Crystal	Symmetry	System	Method	Result	experiment
Zn4PtPd	C2/m	-	r²SCAN	volume 14.0 Å³/atom	-
VMnF4	Cmmm	-	r²SCAN+U	formation energy -2.97 eV/atom	-
C16H14K2N6O5	C2	-	r²SCAN+rVV10	exfoliation energy 12.8 meV/Å²; exfoliation energy 8 meV/atom; layer ionisation energy 5.42 eV; layer electron affinity 1.99 eV	-
scandium monotelluride	P6_3/mmc	biaxially strained by -1% in the (0001) plane	HSE06	volume 24.8 Å³/atom	unstrained ScTe (P63/mmc): volume = 24.71 Å³/atom (293 K, diffraction)
RbNaCa2Nb4O13	P4/mmm	-	r²SCAN + spin-orbit coupling	r2SCAN gap with the coupling 2.09 eV	-
ordered Hf0.6Ti0.4S0.4Se1.6	C2/m	sheet, 1L nanosheet	r²SCAN+D3(BJ)	cleavage energy 0.36 J/m2	-
MnGe2	I4/mcm	-	r²SCAN	volume 15.2 Å³/atom	-
Au2AlBi	R-3m	-	r²SCAN	states at Fermi level with spin-orbit coupling 0.36 per eV per atom	-
ordered Sc0.75Ga0.25N	Cmmm	-	PET-OMAD-S (machine-learned potential)	mean lattice thermal conductivity at 300 K 6.333 W/(m K); mean lattice thermal conductivity at 300 K with a single isotope of each element 6.343 W/(m K)	-
SnO2(100) covered by KLaTe2(10-14), coincidence cell 2	-	-	r²SCAN+rVV10 with HSE06 band edges	valence offset (film less substrate) 2.88 eV; conduction offset (film less substrate) 1.98 eV	-
SrAu2Si	Cmcm	-	r²SCAN	wavelength (dip in reflectance) 520 nm; reflectance (dip in reflectance) 40 %	-
Ru2MoNb3	Cmmm	-	r²SCAN	unscreened plasma energy of free electrons 4.57 eV; least unscreened plasma energy over polarisations 3.50 eV; lowest plasmon 10.67 eV; sunlight absorbed by an opaque piece 37 %; daylight through a 10 nm film 9 %; width of hyperbolic range 0.00 eV	-